DFT results

We ran DFT-r2SCAN on Ca4LaB3O10 (Cm) (pressure: 2.5 GPa) and found that its V/N is 12.6 A^3/atom. As measured, Ca4LaB3O10 (Cm) at ambient pressure has a volume of 13.01 Å³/atom (diffraction). We ran DFT-r2SCAN on CrAgSe4 (P2/m) and found that its V/N is 22.6 A^3/atom. When B3 magnesium telluride (+0.8% (001) biaxial strain) is calculated with DFT-r2SCAN, the V/N is 33.9 A^3/atom. In the lab, unstrained MgTe (P63mc) shows a volume of 32.42 Å³/atom (diffraction). When Y2ZrPd5Al2 (P4/mbm) is calculated with DFT-r2SCAN, the V/N is 18.4 A^3/atom. When Pb2MgPuO6 (P21/c) is calculated with r²SCAN+U, the V/N is 14.1 A^3/atom. We ran GFN1-xTB (tight binding) on In5P4Sb (I-4m2) (+0.75% strain applied along the [001] axis) and found that its V/N is 28.0 A^3/atom. We ran DFT (LDA) on MoTaNbC3 (P-3m1) and found that its V/N is 10.5 A^3/atom. When ZnH2 (P42/mnm) is calculated with DFT-PBEsol, the V/N is 8.4 A^3/atom. When neodymium iridate (Cmc21) is calculated with DFT-r2SCAN, the V/N is 12.8 A^3/atom. We ran DFT-r2SCAN on YRh4Cd (F-43m) and found that its V/N is 16.9 A^3/atom. When gallium(III) telluride (Cc) is calculated with DFT-r2SCAN, the V/N is 32.1 A^3/atom. We ran DFT-r2SCAN on La6Nd2O10NF (P2/m) (non-spin-polarized) and found that its V/N is 16.5 A^3/atom.